monoclinic EuGa (#12); r²SCAN; electronic DOS at the Fermi energy: 0.75 per eV per atom
Mg2CoCr3S8 (R-3m); HSE06; computed minimum vertical gap between the valence and conduction bands: 2.26 eV
In2GeS4 (Pnma), interstitial S, in the growth that favours it most; r²SCAN with HSE06 band edges (remark: further charges may be stable); E_f(q = 0, E_F = E_VBM): 1.69 eV; E_f(q = -2, E_F = E_VBM): 4.74 eV
orthorhombic Fe2CoPt3 (#65); r²SCAN; N(E_F) including spin-orbit coupling: 0.65 per eV per atom; atomization energy per atom with SOC: 5.15 eV atom⁻¹
2H-SiC (P63mc); r²SCAN; convex hull distance ΔE_hull: 0.0 meV atom⁻¹; E_coh: 6.44 eV atom⁻¹; crystal density: 3.22 g/cm^3; vs experiment: density = 3.2 g/cm³ (2H wurtzite, single crystal, X-ray density, X-ray diffraction); SiC (phase not stated): cohesive energy = 295 kcal/mol, or 6.4 eV per atom (four-coordinate structure)
rhombohedral RuSiP3O11 (#167); r²SCAN; shear modulus of elasticity: 37.9 GPa; modulus of elasticity: 93.8 GPa; Poisson's ratio: 0.24; crystal density: 3.40 g/cm^3; bulk modulus: 57.3 GPa; universal elastic anisotropy (A_U): 0.44
rhombohedral Pb3EuI8 (#166); r²SCAN+rVV10; atomic volume: 42.7 Å^3/atom
rhombohedral Tl3CeSb3Se8 (#166); r²SCAN+rVV10; electron occupation of the 6s subshell per thallium atom: 1.9; mean energy of the filled thallium 6s states measured from the valence band edge: -5.00 eV; electron occupation of the 6p subshell per thallium atom: 1.0; electron occupation of the 5d subshell per cerium atom: 2.1; electron occupation of the 4f subshell per cerium atom: 1.0; mean energy of the filled cerium 4f states measured from the valence band edge: -1.41 eV
rhombohedral PtNi (#166), ferromagnetic; LDA (VWN); DOS within ~0.4 eV of E_F: 1.494 states/eV per atom; spin polarization around the Fermi energy: -44.42 %; maximum site-projected spin moment: 0.733 μB; vs experiment: Ni0.5Pt0.5 (alloy, Fm-3m): ordered moment = 0.28 μB (for Ni, magnetic diffuse neutron scattering)
rhombohedral Ba8IrPt3 (#166); r²SCAN+rVV10; shear modulus of elasticity: 6.7 GPa; modulus of elasticity: 17.5 GPa; Poisson's ratio: 0.31; crystal density: 5.94 g/cm^3; bulk modulus: 12.9 GPa; universal elastic anisotropy (A_U): 2.1
monoclinic Ca2Mg3Zn4 (#12); r²SCAN; L*: 89; CIE 1976 a* coordinate: 0.00; yellowness (b*): 5; chroma C*: 5
wurtzite AlN (#186), complex formed by yttrium on the aluminum site and silicon on the aluminum site; HSE06; complex binding energy ((Si_Al–Y_Al)^{+} from Si_Al^{+} + Y_Al^{0}, isolated defects minus complex): 0.13 eV; complex binding energy ((Si_Al–Y_Al)^{0} from Si_Al^{+} + Y_Al^{0} + e⁻, isolated defects minus complex): 0.49 eV; complex binding energy ((Si_Al–Y_Al)^{-} from Si_Al^{-} + Y_Al^{0}, isolated defects minus complex): 0.59 eV
Sb2Se3 (100)/Sb2S3 (100); r²SCAN+rVV10; work of separation W_sep: 0.427 J/m2; shortest nearest-neighbor distance across the interface: 3.38 Å; interface dipole barrier: -0.0783 eV
AgScO2 (0001)/Nb2Se9 (010); r²SCAN+rVV10 with HSE06 band edges; VBO (film relative to the substrate): -0.515 eV; CBO (film relative to the substrate): 1.52 eV
orthorhombic GeSe, gallium on the germanium site; DD-RSH-CAM; emission linewidth at 300 K for electron capture by the 0 charge state: 0.33 eV
P42/nmc Nb4O5(101) on P63mc PbI2(0001) [4H polytype]; r²SCAN+rVV10; shortest nearest-neighbor distance across the interface: 2.87 Å; interface dipole barrier: -0.772 eV
Sr2CdSbP (Cmc21); derived from a search for surface states (r²SCAN); fraction of the bulk semilocal band gap retained at the surface: 100 %
CsPmO2 (P63/mmc); r²SCAN; atomic volume: 19.8 Å^3/atom
tetragonal Ge3Si2C (#119), +1% biaxial strain in (001), no Poisson relaxation; MVS; DOS within ~0.2 eV of E_F: 0.013 states/eV per atom
hexagonal CuCNS (#186), -1.5% uniaxial strain parallel to [11-20]; r²SCAN; computed VBM–CBM gap: 2.13 eV; vs experiment: unstrained CuCNS (P63mc): band gap = 3.6 eV
spinel MgFe2O4(110) surface, outermost layer a half-occupied layer of O, subsurface a half-occupied layer of Fe, a half-occupied layer of O and MgFeO2, from the bulk band edges; r²SCAN+U; surface electron affinity (EA): 4.43 eV
orthorhombic LiYbBi (#62); r²SCAN+rVV10; ω_p: 0.87 eV; √⟨v_F²⟩: 2.07 ×10⁵ m/s; ρ_0λ product: 156 ×10⁻¹⁶ Ω m²; lowest plasma frequency ω_p: 0.74 eV; highest plasma frequency ω_p in any direction: 0.98 eV; product of resistivity and electron mean free path along the most favourable axis: 132 ×10⁻¹⁶ Ω m²
tetragonal Ca2ScPd9 (#123); r²SCAN; electronic DOS at the Fermi energy: 0.67 per eV per atom
orthorhombic Te2SO7 (#31), 3d5/2 core orbital of tellurium; HSE06; core-level binding energy referenced to the VBM: 571.48 eV